Calculations on AgZn₂ in C2/m, #12 with r²SCAN yield a G-modulus of 36.8 GPa, an E-modulus of 98.4 GPa, a Poisson's ratio ν of 0.34, a theoretical density of 8.74 g/cc, a bulk modulus −V(∂P/∂V) of 101 GPa and a universal anisotropy index (5G_V/G_R + K_V/K_R − 6) of 0.20.
Calculations on a missing Sb atom (v_{Sb}) in AlCdSbTe in R3m, #160 with r2SCAN+rVV10 with HSE06 band edges (remark: further charges may be stable) yield an unpaired-spin count for q = +3 of 0.00, an unpaired-spin count for q = +1 of 0.00, an unpaired-spin count for q = 0 of 1, an unpaired-spin count for q = -1 of 0.00, an unpaired-spin count for q = -2 of 1 and an unpaired-spin count for q = -3 of 0.00.
With r²SCAN, we obtain for Ba₂BrInO₃ in P4/nmm, #129 a highest phonon frequency ω_max of 619 cm⁻¹, a zone-center wavenumber ν_LO of the highest longitudinal mode of 619 cm⁻¹, an average phonon wavenumber of 205 cm⁻¹, a Debye temperature from the mean lattice vibrational frequency of 393 K, a width of the largest phonon bandgap of 0 cm⁻¹ and a zero-point energy (ZPE) of 38.1 meV atom⁻¹.
Calculations on AgC₃Ti₄ in P6₃/mmc, #194 with r²SCAN yield an unscreened intraband plasma energy of 2.80 eV, a lowest-energy plasmon of 11.86 eV, an absorptance averaged over the solar spectrum in the opaque limit of 46 %, a luminous transmittance T_lum for a 10 nm thin film of 30 %, a spectral width of the indefinite-permittivity range of 0.00 eV and an interband ε_2 averaged over 800–2500 nm of 39.
With r²SCAN, we obtain for Ag₄AlF₇ in C2/m, #12 (remark: elastically unstable) a stiffness matrix element C46 of -2.9 GPa.
Calculations on Au₅Mg₄Na₅O₂₀Sc₂Sn₄ in P1̄, #2 with r²SCAN yield a mean atomic volume of 12.4 Å3/atom.
Calculations on Al₅Cu₄Sr₂ in Fmmm, #69 with r²SCAN yield a V_zz at the Sr nucleus of 4.25 ×10²¹ V/m², an asymmetry parameter of the electric field gradient at Sr of 0.02, an unsigned quadrupole coupling constant (QCC) of Sr of 31.4 MHz, a highest pure quadrupole resonance frequency of strontium of 5.23 MHz, a V_zz at the Cu nucleus of -1.92 ×10²¹ V/m² and an asymmetry parameter of the electric field gradient at Cu of 0.63.
Calculations on electron carriers in AgPSr in P6₃/mmc, #194 with r2SCAN+SOC (remark: The undoped crystal's own electrons and holes change the coefficient by 10 μV/K or more up to 10¹⁸ per cm³ at 600 K and up to 10¹⁹ at 900 K, and the second set's often at heavier doping and lower temperature too. Those values, of which some even have their sign reversed, hang on the gap, and on giving electrons and holes the same relaxation time. r2SCAN usually makes a gap too narrow. HSE06 gives these bands a gap of 0.89 eV) yield a maximum PF/τ at 300 K of 37 ×10¹⁰ W/(m K² s), a maximum PF/τ at 600 K of 90 ×10¹⁰ W/(m K² s) and a maximum PF/τ at 900 K of 130 ×10¹⁰ W/(m K² s).
Calculations on C₁₄H₁₄N₄O₆ in P1̄, #2 (uniaxial strain ε = +1.5% along [100]) with rVV10 yield a lowest optical phonon frequency at Γ (imaginary shown as negative) of 43.95 cm⁻¹.
With r²SCAN, we obtain for Pb₃Th₅ in P6₃/mcm, #193 an ω_p of 2.60 eV, a √⟨v_F²⟩ of 3.78 ×10⁵ m/s, a λ × ρ_0 of 30.7 ×10⁻¹⁶ Ω m², a lowest Drude plasma frequency of 2.21 eV, a max. plasma freq. of 3.24 eV and a product of bulk resistivity and mean free path (ρ_0λ) along the optimal axis of 21.4 ×10⁻¹⁶ Ω m².
Experiment gives unstrained AlAs (F-43m) a volume of 22.67 Å³/atom (diffraction). With GGA-PBEsol, we obtain for NiAs-type AlAs in P63/mmc (+1% biaxial strain in the (0001) plane) a mean atomic volume of 18.3 Å3/atom.
With r²SCAN, we obtain for CaIr4Si3 in P4/mmm a Fermi-level density of states g(E_F) in the presence of SOC of 0.35 per eV per atom and a SOC-corrected cohesive energy of 6.02 eV per atom.
Calculations on Ba3BiO3Cl3 in Pnma with r2SCAN+rVV10 yield a m*_DOS (electrons) of 8.0 m_0, a N_c at 300 K of 5.7e+20 cm⁻³, a spacing of the two lowest CBs of 0.00 eV, a m_h* of 14 m_0, a DOS effective mass m*_DOS (holes) of 16 m_0 and a N_V (300 K) of 1.6e+21 cm⁻³.
With r²SCAN, we obtain for YZn2Sn in P4/mmm an interband contribution to ε_2 at 3 eV of 11 and an interband contribution to ε_2 at 5 eV of 7.8.
Calculations on C₅H₁₀N₁₀S₂ in P1̄, #2 with r2SCAN+D3(BJ) (remark: doubtful: two programs disagree under rVV10) yield a length of lattice vector b of 8.291 Å.
With r²SCAN, we obtain for ordered Ba₀.₅Sr₂.₅Zn₂ in P4/mmm, #123 a net magnetic moment μ of 0.03 μB/atom.